Calculated properties

Formula; Space group; Method; Bulk modulus B [GPa]; measured
La6Mg23P; Fm-3m; DFT-r2SCAN; 41; -
Ba2Pt3Zn6; P-62m; DFT-r2SCAN; 59; -
AlAuHf; F-43m; PET-MAD-S 1.6 (machine-learned potential); 134; -
LaVO4; I41/a; r²SCAN+rVV10; 140; LaVO4 (P21/c): bulk modulus 106 GPa (equation of state)